Compound & Symmetry & System & expt. & Method & Computed band-gap energy [eV] \\
\hline
BaCoTeO6 & C2 & - & - & r2SCAN+U & 1.91 \\
monoclinic PdCo$_3$SiGe$_3$ & Cm & (100) plane strained biaxially by -2.4%, remaining dimensions unchanged & - & HSE06 & 0.00 \\
MgCdZn2S4 & I-4 & - & - & r2SCAN+rVV10 & 2.62 \\
monoclinic C$_{10}$H$_{13}$N$_5$O$_4$ & P2$_1$ & - & - & HSE06 & 4.73 \\
orthorhombic SrO$_3$ & Aea2 & - & - & GW (G₀W₀@r2SCAN) & 5.84 \\
K6EuBr8 & Fm-3m & - & - & HSE06 & 3.20 \\
Ni2GaAl & P4/mmm & - & - & HSE06 & 0.00 \\
cubic HfRuIrTl & F-43m & at the lattice parameters of HfRuIrAl & - & HSE06 & 0.00 \\
trigonal SrZnVF$_6$ & P312 & - & - & HSE06 & 2.89 \\
MgCdSe2 & Pmc21 & - & - & HSE06 & 2.57 \\
Ac2CuP2O & C2/m & - & - & HSE06 & 0.47 \\
tetragonal Ba$_5$MgGa$_2$ & I4/mcm & - & - & r2SCAN & 0.00 \\
CuAl$_x$Ga$_{1-x}$Se$_2$ (x = 0.125) & I-42d & chemically disordered alloy & - & HSE06 & 1.44 \\
hexagonal Sc$_3$CuZn$_3$Si$_2$ & P-62m & (10-10) slab, slab thickness = 22.1 Å & - & HSE06 & 0.00 \\
monoclinic BiGaSb$_2$O$_8$ & C2/c & - & - & HSE06 & 3.73 \\
V2B & I4/mcm & at 20 GPa & - & LAK & 0.00 \\
trigonal Ba$_2$MnZnO$_2$SeS & P3m1 & spin-polarized, FM & - & GW (G₀W₀@r2SCAN) & 1.94 \\
monoclinic BaN & C2/m & - & - & HSE06 & 0.00 \\
trigonal K$_2$RhO$_2$F & P-3m1 & - & - & r2SCAN50 & 7.09 \\
triclinic C$_2$H$_9$NO$_6$P$_2$ & P-1 & - & - & GW (G₀W₀@r2SCAN) & 9.20 \\
orthorhombic SiS & Cmc2$_1$ & - & - & optB86b-vdW & 0.35 \\
rhombohedral MgCdPt$_2$O$_6$ & R3 & - & - & WC & 0.97 \\
rhombohedral K$_2$Zr(BO$_3$)$_2$ & R-3m & - & - & HSE06 & 5.30 \\
tetragonal Ba$_2$InO$_3$Br & P4/nmm & (001)-plane biaxial strain: -1% & - & SOGGA11-X & 5.33 \\
tetragonal YNbO4 & I41/a & (001) surface, 8.2 Å film & YNbO4 (C2/c): optical gap 4.4 eV (at an unstated temperature, from Tauc plots of transmittance, on a single crystal) & HSE06 & 5.39 \\
cubic perovskite YAlO$_3$ & Pm-3m & - & - & GW (G₀W₀@HSE06) & 5.16 \\
triclinic CuHg$_2$GaTeS$_3$ & P1 & - & - & HSE06 & 0.86 \\
C11H13FN2O5 & P-1 & - & - & r2SCAN+rVV10 & 3.54 \\
trigonal Co$_2$AlPb$_2$ & P-3m1 & - & - & HSE06 & 0.00 \\
tetragonal LiAgGa$_2$Se$_4$ & I-4 & - & Li0.5Ag0.5GaSe2 (alloy, I-42d): band gap 2.2 eV & HSE06+D3 & 2.51 \\
trigonal LaGdSi$_2$I$_2$ & P3m1 & - & - & HSE06 & 0.00 \\
Ag6GaSb & P4/mmm & - & - & r2SCAN & 0.00 \\